DFT results

intermetallic Ca2Zn5Ga [No. 63] by DFT-r2SCAN → width of hyperbolic range 0.00 eV, mean interband ε2 from 800 to 2500 nm 50
Sr2SnO4 [P42/ncm], Si substituting for O (site 1 of 3), 1 in 16 by r2SCANh (remark: doubtful: the moment doesn't fit the electron count, so bands are partly filled on this k-mesh) → calculated widest gap near the Fermi level 0.364 eV, calculated gap between filled and empty levels 0.000 eV, net spin moment of the cell 1.5 μB, largest spin moment on one atom 0.119 μB [measured: undoped Sr2SnO4 (Cmce): optical gap = 4.6 eV (roughly, at an unstated temperature, by optical absorption)]
C22H22N2O6 [No. 2] by r2SCAN+rVV10 → nearest neighbours (H–O) 1.00 Å, nearest neighbours (H–N) 1.03 Å, nearest neighbours (C–H) 1.08 Å, nearest neighbours (C–O) 1.22 Å, nearest neighbours (C–C) 1.39 Å
Y2NiRhO6 (yttrium nickel rhodium oxide) [No. 14], absolute temperature 600 K by r2SCAN+U → frequency below which heat is carried (50%) 61 cm-1, frequency below which heat is carried (90%) 217 cm-1
Sr2Cu3O5 [Cmmm] by BLYP → calculated band gap 0.00 eV
C2H6Br2SSe [No. 14] by r2SCAN+rVV10 → energy above hull 8 meV/atom, cohesive energy 3.38 eV/atom, density 2.81 g/cm³
PdS6F2 [No. 12] by rVV10 → hole mass (harmonic mean over directions) 1.357 m_e, shear modulus (Hill average) 9.07 GPa, Young's modulus (Hill average) 24.34 GPa, Poisson's ratio (Hill average) 0.342
PbO2 [I4/m], (110) surface, 15.9 Å film by DFT-PBEsol → surface electron affinity 7.06 eV
Sc3Sb2Te, film with its surfaces parallel to the (010) planes, ≈12-Å-thick layer, film plane {110} in the underlying cubic frame, outermost Sb exchanged for Nb by DFT-HSE06 → calculated band gap 0.00 eV
C26H20Mn2N4O12P2 [P-1] by r2SCAN+rVV10 → mean field temperature 16 K, Curie Weiss temperature -16 K, magnon bandwidth 1.1 meV, fastest magnon speed 0.63 km/s
Ho21Ga40Sb2 (holmium gallium antimonide) [No. 2], (0 0 1) face by DFT-r2SCAN → surface energy 0.79 J/m2
hexagonal tungsten trioxide [No. 191], (11-20)-plane biaxial strain: +2% by DFT-HSE06 → lattice constant a 7.469 Å, lattice constant c 3.866 Å, density 6.265 g/cm³, mean distance to the nearest neighbour 1.911 Å, shortest distance from W to its first shell of neighbours 1.888 Å, longest distance from W to its first shell of neighbours 1.933 Å [measured: unstrained WO3 (P6/mmm): a = 7.298, c = 3.899 Å (powder, diffraction); unstrained WO3 (monoclinic, P21/c): density = 7.2 g/cm³]
Cs2Zr7CI18 [R-3] by r2SCAN+rVV10 → electron effective mass 4.10 m_e
ScCsP2Se3S4 [No. 5] by DFT-HSE06 → calculated band gap 2.69 eV
intermetallic Cu3In [No. 221] by DFT-HSE06 → calculated band gap 0.00 eV
Ba5Zn3 [P4/mmm] by r2SCAN+rVV10 → wavelength (dip in reflectance) 600 nm, reflectance (dip in reflectance) 51 %
strontium orthoplumbate (Sr2PbO4) [No. 64] by DFT-HSE06 → magnetic moment 0.00 μB/atom
Pu(OH)2Br [P21/m] by DFT-r2SCAN → electron density of states mass 6.9 m_e, effective density of conduction states at 300 K 4.5e+20 per cm³, distance to the next conduction band of its spin 0.11 eV, hole density of states mass 28 m_e, effective density of valence states at 300 K 3.6e+21 per cm³, distance to the next valence band of its spin 0.00 eV
C14H30CoN2O16 [No. 2] by r2SCAN+U+rVV10 → electron mass (at 14° from a) 7.4 m_e, electron mass (along [111]) 12 m_e
TlScIn2F6 (thallium scandium indium fluoride) [No. 148] by DFT-r2SCAN → calculated least direct gap 3.46 eV, calculated band gap with spin-orbit coupling 3.02 eV
intermetallic BaSrPdIn [No. 160] by r2SCAN+rVV10 → interband ε2 (0.5 eV) 39, interband ε2 (0.75 eV) 31, interband ε2 (1 eV) 31, interband ε2 (1.25 eV) 20, interband ε2 (1.5 eV) 16, interband ε2 (2 eV) 7.1
Cs2BeTiTe4 (cesium beryllium titanium telluride) [No. 70] by r2SCAN+rVV10 → mean Bader charge (Cs) 0.79 e, mean Bader charge (Be) 1.53 e, mean Bader charge (Ti) 1.47 e, mean Bader charge (Te) -1.15 e
intermetallic LaZrIn2 [No. 123] by DFT-r2SCAN → volume 25.4 Å³/atom
MgTi4(PO4)6 [R-3], at 300 K by DFT-r2SCAN → frequency below which heat is carried (50%) 63 cm-1, frequency below which heat is carried (90%) 229 cm-1
C6H9GdO9 [P21] by r2SCAN+rVV10 → shear modulus 15.4 GPa, Young's modulus 38.2 GPa, Poisson ratio 0.24, density 2.70 g/cm³, hydrostatic bulk modulus 24.3 GPa, universal anisotropy index 1.9
anatase titanium dioxide [No. 141], migration of the La interstitial, q=+3 by DFT-r2SCAN → migration barrier (within the (0 0 1) plane) 1.38 eV, upper bound on the migration barrier (in all three dimensions) 1.71 eV
intermetallic LaAu2AgZn2 [No. 164], lattice fixed to that of SrAu2AgZn2 by DFT-PBEsol → resistivity at 300 K 35.6 μΩ cm
Cs2La4Cu4S9 (cesium lanthanum copper sulfide) [No. 12] by r2SCAN+rVV10 → distance to the next valence band 0.07 eV
SrCuO2 (strontium copper oxide) [No. 63] by DFT-r2SCAN → lattice constant a 3.391 Å, lattice constant b 11.30 Å, lattice constant c 5.629 Å, density 5.640 g/cm³, mean distance to the nearest neighbour 2.102 Å, shortest distance from O to its first shell of neighbours 1.933 Å [measured: a = 3.574, b = 16.332, c = 3.911 Å (orthorhombic, zigzag Cu-O chains, powder X-ray diffraction, on the paper's own axes), density = 5.32 g/cm³ (single crystal, X-ray density)]
intermetallic BaGa2Al2 [No. 129] by DFT-r2SCAN → bulk modulus 55 GPa
SrAg2Al2 [P4/nmm] by DFT-r2SCAN → formation energy -0.25 eV/atom
Ti3N (titanium nitride) [No. 182], neutral point defect Ar_{i}, periodic cell with 24 atoms by DFT-r2SCAN (remark: doubtful: the average over energy may be far from the value at the Fermi level itself, and can even change the other way) → density of states within about 0.4 eV of the Fermi level 0.642 states/eV per atom